With r2SCAN+rVV10, we obtain for CaYCuTe3 (Cmcm) an electron effective mass of 0.61 m_e.
Calculations on V2Rh3Cu (Cmmm) with r2SCAN yield a formation energy of -0.33 eV/atom.
With r2SCAN with HSE06 band edges, we obtain for a substitutional Mg impurity at the Y site (Mg_Y) in Y3ScO6 (R-3) (remark: further charges may be stable) a unpaired electrons (charge +1) of 0.00, a unpaired electrons (charge 0) of 1 and a unpaired electrons (charge -1) of 0.00.
With HSE06+SOC, we obtain for holes in Ga4AsP3 (P-43m) a Seebeck coefficient at 900 K (doping 1e+18 per cm³) of 660 μV/K, a Seebeck coefficient at 900 K (doping 1e+19 per cm³) of 463 μV/K, a Seebeck coefficient at 900 K (doping 1e+20 per cm³) of 272 μV/K and a Seebeck coefficient at 900 K (doping 1e+21 per cm³) of 113 μV/K.
With PBEsol, we obtain for CdZn4O5 (Immm) a formation energy of -1.26 eV/atom.
With r2SCAN, we obtain for LiNbO3-type ZnSnO3 (R3c) a bulk modulus of 195 GPa.
Calculations on melt-quenched amorphous Se37S24Ge20As19 with r2SCAN+rVV10 (remark: a learned potential made the glass) yield a mean Born charge (As) of 1.29 e, a mean Born charge (Ge) of 2.55 e, a mean Born charge (S) of -1.47 e and a mean Born charge (Se) of -1.11 e.
With r2SCAN, we obtain for Ca3SeS2 (P-3m1) a nearest neighbours (Ca–S) of 2.86 Å and a nearest neighbours (Ca–Se) of 2.93 Å.
Calculations on Na3Ca3ReO8 (R-3m) with r2SCAN yield a distance to the next valence band of 0.00 eV.
Calculations on CdZnS2 (P3m1) (under biaxial strain of -2% in the (0001) plane) with LDA yield a calculated smallest direct gap of 1.365 eV.
Calculations on Lu2YBiO6 (R3) (on the lattice of Lu2BiSbO6) with PBEsol yield a lowest optical phonon at the zone centre (negative if imaginary) of 73.76 cm⁻¹, a mean electronic relative permittivity of 4.949, a long-wavelength refractive index (mean over directions) of 2.225 and a birefringence (extraordinary less ordinary index) of -0.068.
With r2SCAN, we obtain for Ag3Ge5P6 (I-43m) a volume of 19.9 Å³/atom. As measured, Ag3Ge5P6 (I-43m) has a volume of 19.64 Å³/atom (diffraction).
With r2SCAN, we obtain for Hf3RhGe3 (C2/m) an electrons per atom (filled shells, Ge 4p) of 2.9 and a band centre from the Fermi level (filled shells, Ge 4p) of -3.96 eV.
With r2SCAN, we obtain for Pd4PtZn3 (Pmmm) an absorption of a small sphere in water (400 to 700 nm) of 18 μm²/μm³ and an absorption of a small sphere in water (700 to 1350 nm) of 4.8 μm²/μm³.
With r2SCAN+rVV10 with HSE06 band edges, we obtain for P-3m1 Nd2O2S(0001) on R-3c Al2O3(0001) (remark: 4f levels left out) a valence offset (film less substrate) of 1.49 eV and a conduction offset (film less substrate) of -2.81 eV.
Calculations on cubic ZnS (110)/orthorhombic LiC (112), coincidence cell 2 with r2SCAN+rVV10 yield a work of separation of 0.589 J/m², a shortest distance across of 1.97 Å and an interface dipole of 1.11 eV.